When cubic barium fluoride (BaF2) (Fm3̄m, No. 225) (starting from the C2/m structure) is calculated with PET-OMAD-S (machine-learned potential), the minimum optical phonon frequency ω_min at the Γ point (imaginary modes negative) is 174.6 cm-1, the linear CTE α_avg (300 K) is 20.68 ×10⁻⁶ K⁻¹, the macroscopic Grüneisen parameter at room temperature is 1.914, the Cp (300 K) is 72.57 J/(mol K) and the S_298.15 is 99.06 J/(mol K). In experiments on BaF2 (Fm-3m), the Grüneisen parameter is 1.8 (298 K), the heat capacity is 72.2 J/(mol K) (298 K) and the standard entropy is 23.03 cal/(mol K) (298 K). When InAl2SbAs2 (P3m1) is calculated with PET-OMAD-S (machine-learned potential), the minimum optical phonon frequency ω_min at the Γ point (imaginary modes negative) is 44.49 cm-1, the linear CTE α_avg (300 K) is 3.876 ×10⁻⁶ K⁻¹, the linear thermal expansivity normal to the c-axis at room temperature is 2.792 ×10⁻⁶ K⁻¹, the linear thermal expansivity along c at room temperature is 6.045 ×10⁻⁶ K⁻¹, the macroscopic Grüneisen parameter at room temperature is 0.454 and the Cp (300 K) is 138.06 J/(mol K). We ran PBEsol on orthorhombic SnSi₁₁ (tin silicide) (Pmm2, No. 25) and found that its minimum optical phonon frequency ω_min at the Γ point (imaginary modes negative) is 69.83 cm-1, its linear CTE α_avg (300 K) is 2.166 ×10⁻⁶ K⁻¹, its macroscopic Grüneisen parameter at room temperature is 0.352, its Cp (300 K) is 245.3 J/(mol K) and its S_298.15 is 263.8 J/(mol K). When tetragonal LaNiSiN (P4/nmm, No. 129) is calculated with r²SCAN, the minimum optical phonon frequency ω_min at the Γ point (imaginary modes negative) is 110.6 cm-1, the linear CTE α_avg (300 K) is 8.508 ×10⁻⁶ K⁻¹, the macroscopic Grüneisen parameter at room temperature is 1.605, the Cp (300 K) is 86.84 J/(mol K) and the S_298.15 is 98.40 J/(mol K). When tetragonal CdPbAs₂ (cadmium lead arsenide) (P4̄m2, No. 115) is calculated with PBEsol, the minimum optical phonon frequency ω_min at the Γ point (imaginary modes negative) is 32.60 cm-1, the linear CTE α_avg (300 K) is 4.333 ×10⁻⁶ K⁻¹, the macroscopic Grüneisen parameter at room temperature is 0.472, the Cp (300 K) is 96.88 J/(mol K) and the S_298.15 is 176.68 J/(mol K). We ran PET-OMAD-S (machine-learned potential) on monoclinic Mg₂ZrO₄ (magnesium zirconium oxide) (C2/m, No. 12) and found that its minimum optical phonon frequency ω_min at the Γ point (imaginary modes negative) is 147.6 cm-1, its linear CTE α_avg (300 K) is 7.853 ×10⁻⁶ K⁻¹, its macroscopic Grüneisen parameter at room temperature is 1.265, its Cp (300 K) is 133.42 J/(mol K) and its S_298.15 is 121.38 J/(mol K). When cubic HfSeTe (F4̄3m, No. 216) is calculated with PET-OMAD-S (machine-learned potential), the minimum optical phonon frequency ω_min at the Γ point (imaginary modes negative) is 51.80 cm-1, the linear CTE α_avg (300 K) is 12.97 ×10⁻⁶ K⁻¹, the macroscopic Grüneisen parameter at room temperature is 0.947, the Cp (300 K) is 73.35 J/(mol K) and the S_298.15 is 126.63 J/(mol K). We ran PBEsol on rhombohedral InGaSe₂ (indium gallium selenide) (R3m, No. 160) and found that its minimum optical phonon frequency ω_min at the Γ point (imaginary modes negative) is 70.77 cm-1, its Cp (300 K) is 102.04 J/(mol K) and its S_298.15 is 175.80 J/(mol K).